orthorhombic CdAs₂ (cadmium diarsenide) (Pna2₁, no. 33) by r2SCAN with spin-orbit coupling → energy gap from the r2SCAN meta-GGA with spin-orbit interaction 1.26 eV; vs expt.: CdAs2 (tetragonal, I4122): band gap = 1.0 eV
tetragonal NaRbSe (P4/nmm, no. 129) by r2SCAN with spin-orbit coupling → energy gap from the r2SCAN meta-GGA with spin-orbit interaction 2.53 eV
Ga2AlN3 (Pmn21) by r2SCAN with spin-orbit coupling → energy gap from the r2SCAN meta-GGA with spin-orbit interaction 2.75 eV; vs expt.: Ga2AlN3 (alloy, P63mc): band gap = 4.09 eV (film, photoluminescence peak)
trigonal ThRbTeF₃ (P3m1, no. 156) by r2SCAN with spin-orbit coupling → energy gap from the r2SCAN meta-GGA with spin-orbit interaction 2.10 eV
half-Heusler SnPdZr by r2SCAN with spin-orbit coupling → energy gap from the r2SCAN meta-GGA with spin-orbit interaction 0.53 eV
trigonal In₃AsTe₂Br₂ (P3m1, no. 156) by r2SCAN with spin-orbit coupling → energy gap from the r2SCAN meta-GGA with spin-orbit interaction 1.14 eV
monoclinic Al₃RbTe₅ (Cm, no. 8) by r2SCAN with spin-orbit coupling → energy gap from the r2SCAN meta-GGA with spin-orbit interaction 1.37 eV
CsHgSbTe3 (P21/m) by r2SCAN with spin-orbit coupling → energy gap from the r2SCAN meta-GGA with spin-orbit interaction 0.96 eV
rhombohedral BiTl₃Se₃ (R3m, no. 160) by r2SCAN with spin-orbit coupling → energy gap from the r2SCAN meta-GGA with spin-orbit interaction 0.89 eV
rhombohedral PaYBa₂O₆ (R-3, no. 148) by r2SCAN with spin-orbit coupling → energy gap from the r2SCAN meta-GGA with spin-orbit interaction 3.64 eV
trigonal Lu₂CI₂ (P-3m1, no. 164) by r2SCAN with spin-orbit coupling → energy gap from the r2SCAN meta-GGA with spin-orbit interaction 0.38 eV
rhombohedral ScAgS₂ (R3m, no. 160) by r2SCAN with spin-orbit coupling → energy gap from the r2SCAN meta-GGA with spin-orbit interaction 1.46 eV